DFT results

Formula & Symmetry & Case & measured & Functional & Remark & Result \\
\hline
rhombohedral La2HgThO6 & #166 & - & - & r2SCAN meta-GGA & - & V/N 17.5 Å^3/atom \\
BaCrSn2F8 & P-1 & - & - & r2SCAN+U+rVV10 & - & elastic stiffness constant C45 -4.8 GPa; elastic stiffness constant C46 -5.7 GPa; elastic stiffness constant C56 3.4 GPa \\
monoclinic CsO3 (010) surface & #14 & slab thickness = 9.0 Å & - & DFT (PBEsol) & doubtful: the cell's symmetry or starting geometry may have kept it from a lower structure & workfunction 3.85 eV \\
YZr3F15 & P-1 & - & - & r2SCAN meta-GGA & - & avg. Bader vol. (Y) 11.5 Å3; avg. Bader vol. (Zr) 9.5 Å3; avg. Bader vol. (F) 14.0 Å3 \\
tetragonal Pd4PtAgAu2 & #123 & - & - & r2SCAN meta-GGA & - & absolute local spin moment on Pt including SOC 0.00 μ_B \\
tetragonal BaFe2As2 & #139 & - & BaFe2As2 (phase not stated): band gap = 0 eV (a metal, no gap) & r2SCAN meta-GGA & - & calculated electronic band gap 0.00 eV \\
rhombohedral CsLaTe2 & #166 & - & - & r2SCAN+rVV10 & - & ΔE(VB1–VB2) 0.00 eV \\
Rb2MgPaSe4 & P2/m & - & - & r2SCAN+rVV10 & - & occupation n_4p per Rb atom 6.0; centre of gravity of the occupied Rb 4p states with respect to the top of the valence band -12.04 eV; occupation n_6d per Pa atom 2.4; occupation n_5f per Pa atom 1.8; centre of gravity of the occupied Pa 5f states with respect to the top of the valence band -1.02 eV; occupation n_4p per Se atom 4.9 \\
monoclinic KOH·4H2O (11-1) surface & #14 & O-terminated, with KH3 beneath & - & r2SCAN+rVV10 & - & position of filled surface states above the valence band edge 0.12 eV; scalar surface stress ½ Tr f (positive if tensile) 0.0 N/m \\
D022 VPt3 & I4/mmm & - & volume = 14.58 Å³/atom (diffraction) & B3LYP & - & V/N 15.7 Å^3/atom \\
tetragonal ThNBr & #129 & p-type conduction & - & HSE06 + SOC & - & S (900 K, doping 1e+18 cm⁻³) 805 μV K⁻¹; S (900 K, doping 1e+19 cm⁻³) 607 μV K⁻¹; S (900 K, doping 1e+20 cm⁻³) 408 μV K⁻¹; S (900 K, doping 1e+21 cm⁻³) 212 μV K⁻¹ \\
BiGaIr2S6 & P21/m & Ir on Ga's site & - & r2SCAN with HSE06 band edges & further charges may be stable & (3−/4−) defect level above the top of the valence band 1.48 eV; (3−/4−) defect level below the bottom of the conduction band 0.17 eV \\
orthorhombic V6CrRu & #65 & pressure: 5 GPa & - & r2SCAN-L & - & calculated electronic band gap 0.00 eV \\
trigonal CsNiRuCl6 & #149 & - & - & r2SCAN+U+rVV10 & - & effective mass of electrons 27.00 m₀ \\
stannite Cu2CdSnSe4 & I-42m & - & - & r2SCAN meta-GGA & - & rms vibrational amplitude of copper along a single axis at T = 0 K 0.056 Å; rms vibrational amplitude of cadmium along a single axis at T = 0 K 0.047 Å; rms vibrational amplitude of tin along a single axis at T = 0 K 0.039 Å; rms vibrational amplitude of selenium along a single axis at T = 0 K 0.044 Å \\
PbS(100) (Fm-3m)/SrZrO3(100) (Pm-3m), lattice match 3 & - & - & - & r2SCAN+rVV10 & - & ideal work of separation (W_sep) 0.744 J/m^2; d_min (film–substrate) 2.51 Å; interfacial dipole shift 0.491 eV \\